Simulation summary

As measured, unstrained Ge (4-layer polytype, P63/mmc) has a highest zone-centre phonon of 299 cm⁻¹ (powder, Raman). We ran DFT (PBEsol) on hexagonal-diamond Ge (P6_3/mmc) (under uniaxial strain of +2% in the [1-100] direction, other dimensions fixed) (remark: without LO-TO splitting) and found that its ω_max(Γ) is 281 1/cm.

We ran r2SCAN+rVV10 with HSE06 band edges on ZrO2 (100) (Pca2_1)/AlN (10-10) (P6_3mc) and found that its Ev(ZrO2) - Ev(AlN) is -1.50 eV and its Ec(ZrO2) - Ec(AlN) is -1.65 eV.